First-principles data

formula, symmetry, case, theory, remark, result, experiment
MgNi₂Bi, No. 143, -, r2SCAN+rVV10, the magnetic order is undecided, highest magnetic moment on any atom 0.75 Bohr magnetons; saturation magnetization 0.10 T; magnitude of the spin polarization at the Fermi level 31 %; energy of the lowest non-ferromagnetic order relative to the ferromagnetic state 0.0 meV per magnetic atom, -
Pt₉InSb₂, No. 123, -, r2SCAN meta-GGA, -, 450 nm reflectance 59 %; 550 nm reflectance 62 %; 633 nm reflectance 60 %; 650 nm reflectance 59 %, -
InTaF₆, No. 166, -, r2SCAN meta-GGA, has imaginary modes, largest imaginary phonon frequency -45 cm-1; high-frequency edge of the phonon DOS 686 cm-1, -
"Cmcm HfGe2(001) on Fm-3m SrO(100), fit 2", -, -, r2SCAN+rVV10 with HSE06 band edges, this method failed a lab check: a barrier's change between two metals on one substrate, electron barrier height 0.498 eV; hole barrier height 4.28 eV, -
Zr₆FeIn₂, No. 189, -, r2SCAN meta-GGA, -, Zr 4d contribution to N(E_F) in states per eV per Zr atom 0.85; Fe 3d contribution to N(E_F) in states per eV per Fe atom 0.55; In 5s contribution to N(E_F) in states per eV per In atom 0.023; In 5p contribution to N(E_F) in states per eV per In atom 0.29, -
BaRhN, P42/mmc, -, r2SCAN meta-GGA, -, 450 nm reflectance 40 %; 550 nm reflectance 30 %; 633 nm reflectance 44 %; 650 nm reflectance 46 %, -
Hf2PdAl, P4/nmm, -, r2SCAN meta-GGA, -, L* value 77; CIE 1976 a* coordinate -2; colour coordinate b* 9; colour coordinate C* (CIELAB) 9, -
Pm₆IrO₁₂, No. 148, -, r2SCAN meta-GGA, 4f levels left out, E_above_hull 0.0 meV/atom; crystal density 7.39 g/cm3; total mag. moment w/o 4f contribution 0.00 μB per formula unit; formation energy with SOC -3.111 eV atom⁻¹, -
Pb2ScZr4N4, P-3m1, no spin, r2SCAN meta-GGA, -, crystal density 8.13 g/cm3; energy of cohesion 6.17 eV atom⁻¹; D(E_F) 0.258 per eV per atom, -
C₂N₂Se₂, No. 19, -, r2SCAN+rVV10, -, crystal density 2.88 g/cm3; energy relative to competing phases 598 meV/atom; energy of cohesion 4.49 eV atom⁻¹, -
Sr₃In₅, No. 63, -, r2SCAN meta-GGA, -, ⟨ε_2^inter⟩ (800–2500 nm) 24, -
C₁₀H₁₁MnO₃, No. 11, -, r2SCAN+rVV10, -, mean atoms-in-molecules (AIM) basin volume for Mn 8.7 Å^3; mean atoms-in-molecules (AIM) basin volume for H 6.3 Å^3; mean atoms-in-molecules (AIM) basin volume for C 10.0 Å^3; mean atoms-in-molecules (AIM) basin volume for O 18.9 Å^3, -
silver gallium telluride, No. 115, -, vdW-DF3-opt2, -, V/N 31 Å³ per atom, AgGaTe2 (I-42d): volume = 29.51 Å³/atom (diffraction)
LiAuSn, No. 194, -, r2SCAN meta-GGA, -, volume-normalised absorption cross-section of a small spherical particle in water over 400–700 nm 13 μm²/μm³; volume-normalised absorption cross-section of a small spherical particle in water over 700–1350 nm 4.0 μm²/μm³, -
Mg₃PdAu₂Ga₃, No. 189, -, r2SCAN meta-GGA, -, Drude plasma frequency 5.70 eV; √⟨v_F²⟩ 7.93 ×10⁵ m/s; interconnect figure of merit ρλ 13.5 ×10⁻¹⁶ Ω m²; smallest principal plasma frequency 5.53 eV; largest principal plasma frequency 5.78 eV; figure of merit ρλ along the optimal transport axis 13.0 ×10⁻¹⁶ Ω m², -
ordered Mg₀.₅Cd₀.₅Te₀.₅Se₀.₅, No. 160, -, r2SCAN and r2SCAN+rVV10, signs depend on the cell's orientation, linear electro-optic coefficient r33 2.98 pm/V; linear electro-optic coefficient r22 -2.23 pm/V; linear electro-optic coefficient r13 -0.96 pm/V; linear electro-optic coefficient r51 -0.79 pm/V, -